First-principles data

Experimentally, Sr2BN2I (P21/m) has a volume of 23.97 Å³/atom (diffraction). With PET-OMat-S (machine-learned potential), we obtain for Sr₂BN₂I (space group R3̄m) a volume of 23.9 Å³/atom. With r2SCAN, we obtain for LiV₂N₃ (space group C2/m) a formation energy of -1.13 eV/atom. With PET-OMat-S (machine-learned potential), we obtain for PtCo4Pd (space group P2/m) a bulk modulus of 195 GPa. Calculations on Ni₂Cu₃Ga₈ (space group Cmmm) with r2SCAN yield a wavelength (dip in reflectance) of 670 nm and a reflectance (dip in reflectance) of 52 %. With r2SCAN, we obtain for In₂Al₃As₄Sb (space group Imm2) a volume of 26.3 Å³/atom. Calculations on Co substituting for Ga in Cr2GaC MAX phase (space group P63/mmc) (1 in 8) with PBEsol yield a density of states within about 0.4 eV of the Fermi level of 0.897 states/eV per atom, a spin polarisation near the Fermi level of -5.08 %, a net spin moment of the cell of 2.656 μB and a largest spin moment on one atom of 1.360 μB. Calculations on Y₆Sb₂AsTe₃ (space group C2/m) with r2SCAN+rVV10 yield a nearest neighbours (Y–As) of 2.83 Å, a nearest neighbours (Y–Sb) of 3.01 Å and a nearest neighbours (Y–Te) of 3.08 Å. Calculations on a (110)-oriented film of ScAg₈Zn₂ (approximately 8 Å thick, indexed in the ordered unit cell, with Au on the outermost Ag sites) with PBEsol yield a density of states within about 0.2 eV of the Fermi level of 0.417 states/eV per atom. Calculations on HfPd₆In₅ (space group Cmmm) with r2SCAN yield a nearest neighbours (Hf–Pd) of 2.79 Å and a nearest neighbours (Pd–In) of 2.80 Å. Calculations on Ti₆Co₂Pt (space group Immm) with r2SCAN yield a colour CIELAB (L*) of 80, a colour CIELAB (a*) of 0.00, a colour CIELAB (b*) of 2 and a colour CIELAB (C*) of 2. Calculations on CsYTe₄ (space group P4/nbm) with HSE06 yield a calculated band gap of 0.69 eV. With HSE06, we obtain for a (001)-oriented surface of Rb₃SmP₂S₈ (space group P2₁) (top layer Rb, then S, from the bulk band edges) (remark: 4f levels left out) a surface electron affinity of 1.99 eV. Calculations on Sc₃Ni₂₀B₆ (space group Fm3̄m) with r2SCAN yield a bulk modulus of 224 GPa. With r2SCAN, we obtain for Ba3Ca2Ge2N6 (space group C2/c) a formation energy of -0.84 eV/atom. With PET-OMAD-S+D3(BJ) (machine-learned potential), we obtain for ZrSnPtS6 (space group P3m1) (+2.25% shear strain between [1-100] and [0001]) (remark: doubtful: it relaxed to a cell whose proportions differ from the given one's by over 8%) a lowest optical phonon at the zone centre (negative if imaginary) of 32.06 cm⁻¹. With r2SCAN, we obtain for a (111)-oriented surface of Na₃PtAg₂Sn₃ (space group Pnma) a surface energy of 0.58 J/m2. With r2SCAN, we obtain for K5NbO5 (space group C2/c) a field gradient Vzz (Nb) of -9.57 ×10²¹ V/m², a field gradient's asymmetry (Nb) of 0.08, a quadrupole coupling size (Nb) of 74.1 MHz and a highest NQR line (Nb) of 12.3 MHz. Calculations on AgTe₂F₁₁ (space group Ima2) with r2SCAN yield a distance to the next valence band of 0.16 eV. Calculations on the (111) surface of purple plague (AuAl2) (space group Fm-3m) with r2SCAN yield a surface energy of 1.21 J/m2. With r2SCAN, we obtain for Nb₂CrB₂ (space group P4/mbm) an interband ε2 (0.5 eV) of 55, an interband ε2 (0.75 eV) of 52, an interband ε2 (1 eV) of 48, an interband ε2 (1.25 eV) of 43, an interband ε2 (1.5 eV) of 32 and an interband ε2 (2 eV) of 27. With HSE06, we obtain for Al on Ga's site next to a vacancy of Ga in InGaZnO4 (space group P2/m) (an ordered alloy) (remark: the host may rearrange around Al_Ga–v_Ga(0); Al_Ga–v_Ga can rearrange into a lower defect; the host may rearrange around v_Ga(0); v_Ga can rearrange into a lower defect) a binding energy (positive if they attract) (Al_Ga(0) + v_Ga(0) → Al_Ga–v_Ga(0)) of 0.04 eV. Calculations on NaInAl₂Br₈ (space group P3̄m1) with r2SCAN+rVV10 yield an electron density of states mass of 0.68 m_e, an effective density of conduction states at 300 K of 1.4e+19 per cm³, a distance to the next conduction band of 0.35 eV, a hole mass of 2.3 m_e, a hole density of states mass of 3.6 m_e and an effective density of valence states at 300 K of 1.7e+20 per cm³. Calculations on InGeIrO6 (space group P-31c) (at 600 K) with r2SCAN yield a lattice thermal conductivity within one 100 nm grain (a) of 4.7 W/(m K), a lattice thermal conductivity within one 100 nm grain (b) of 4.7 W/(m K) and a lattice thermal conductivity within one 100 nm grain (c) of 3.4 W/(m K). Calculations on SrAgP₂O₇ (space group P2₁/c) with HSE06 yield a calculated band gap of 2.36 eV. Calculations on Sb(0001) on WSi2(101) (molybdenum disilicide structure) with r2SCAN+rVV10 yield a work of separation of 0.83 J/m², a contact angle of 0 degrees and a spacing of 2.14 Å. Calculations on NaMgRuCl₆ (space group P3̄1c) with r2SCAN yield an electrons per atom (filled shells, Ru 4d) of 6.5, a band centre from the valence band top (filled shells, Ru 4d) of -2.31 eV, an electrons per atom (filled shells, Cl 3p) of 5.5 and a band centre from the valence band top (filled shells, Cl 3p) of -3.33 eV. With r2SCAN+rVV10, we obtain for C₂H₇CeO₈S (space group P1̄) an elastic constant (C24) of 1.0 GPa, an elastic constant (C25) of 6.5 GPa, an elastic constant (C26) of -1.3 GPa, an elastic constant (C34) of 0.4 GPa, an elastic constant (C35) of 0.0 GPa and an elastic constant (C36) of 1.8 GPa. With r2SCAN, we obtain for TaNbVIr₃Ge₃ (space group Imm2) a net magnetic moment of 0.00 μB/atom. Calculations on a Se_Cd center in ordered CdTe₀.₈₇₅Se₀.₁₂₅ (space group F4̄3m) (Wyck. 16e, frac. coords [0.13, 0.13, 0.13]) with r2SCAN+rVV10 with HSE06 band edges (remark: further charges may be stable) yield a unpaired electrons (charge +2) of 0.00, a unpaired electrons (charge +1) of 1 and a unpaired electrons (charge 0) of 0.00. With r2SCAN, we obtain for Ta2Se3 (space group C2/m) a bulk modulus of 64 GPa. With r2SCAN+U, we obtain for ErMn2O5 (space group Pbam) (at 600 K) a frequency below which heat is carried (50%) of 64 cm-1 and a frequency below which heat is carried (90%) of 240 cm-1. Calculations on CsTiO6I (space group P312) (-3% biaxial strain in the (0001) plane) with HLE17 yield a calculated band gap of 2.54 eV.